DFT results

r²SCAN shifted to the HSE06 gap gives Tl3Mg2CdF9 (P-3m1) an onset of direct absorption at 1 per μm of 5.10 eV, a calculated onset above band gap of 0.05 eV, an onset of direct absorption at 10 per μm of 5.29 eV, a direct absorption at 589 nm of 0.00 per μm and an efficiency of an ideal solar cell 0.5 μm thick by direct absorption of 0.0 %. r²SCAN with HSE06 band edges predicts that a Zr dopant on a Sc site in CuScS₂ (P3m1) (under the most favorable growth conditions for the defect) has a formation energy with Fermi level at valence band top (charge +1) of -0.50 eV, a formation energy with Fermi level at valence band top (charge 0) of 1.06 eV and a formation energy with Fermi level at valence band top (charge -1) of 2.90 eV. DFT-HSE06 predicts that the (100) surface of CsSnI3 (P4/mbm) (ending in I over CsSnI, from the bulk band edges) has a surface ionization energy of 4.64 eV. Experimentally, CsSnI3 (Pnma) has a surface ionisation energy of 5.63 eV (powder, He I UPS after Ar sputtering). DFT-r2SCAN predicts that Ca2Zn5Ge (Cmcm) has an interband ε2 (0.5 eV) of 80, an interband ε2 (0.75 eV) of 58, an interband ε2 (1 eV) of 44, an interband ε2 (1.25 eV) of 27, an interband ε2 (1.5 eV) of 18 and an interband ε2 (2 eV) of 16. r²SCAN + spin-orbit coupling gives MnHfSnO6 (P42nm) an orbital moments (spins along a, Mn) of -0.023 μB. DFT-r2SCAN gives VWCr3 (Cmcm) a mean Bader charge (V) of 0.73 e, a mean Bader charge (W) of -0.78 e and a mean Bader charge (Cr) of 0.02 e. r²SCAN+rVV10 gives La₂SeS₂ (Cmc2₁) a field gradient Vzz (Se) of -6.04 ×10²¹ V/m² and a field gradient's asymmetry (Se) of 0.89. r²SCAN+U+rVV10 gives RbGeVI₆ (P312) an energy above hull of 80 meV/atom, a density of 4.28 g/cm³ and a formation energy with spin-orbit coupling of -0.684 eV/atom. DFT-r2SCAN gives LiLa2ScS5 (Cmc21) a calculated least direct gap of 1.23 eV. r²SCAN+rVV10 predicts that Zn₂AlO₂(AsO₄) (P2₁/c) has a net magnetic moment of 0.00 μB per atom. DFT-r2SCAN gives Sc4O (Pm-3m) a states at the Fermi level of 0.60 per eV per atom. r²SCAN+U predicts that CrRhSbO₆ (P4₂nm) has a field gradient Vzz (Sb) of 6.09 ×10²¹ V/m², a field gradient's asymmetry (Sb) of 0.38, a quadrupole coupling size (Sb) of 79.9 MHz and a highest NQR line (Sb) of 23.3 MHz. DFT-HSE06 gives La on Hf's site in amorphous Hf2Si2O5N2 (mean over sites) (remark: this method failed its lab check in oxides; a learned potential made the glass) a transition level above valence band (0/-1) of 0.93 eV and a transition level below conduction band (0/-1) of 3.46 eV. SevenNet-l3i5 (machine-learned potential) gives Ru₂RhPt (P2/m) a volume of 14.4 Å³ per atom. MACE-MPA-0+D3(BJ) (machine-learned potential) predicts that BaSr₃O₃ (R3m) has a transverse speed of sound in a polycrystal of 1.704 km/s and an elastic Debye temperature of 187.3 K. DD-RSH-CAM gives Ni substituting for Al in beta-Al2TiO5 (Cmcm) (12.5% Ni) a net spin moment of the cell of 1 μB.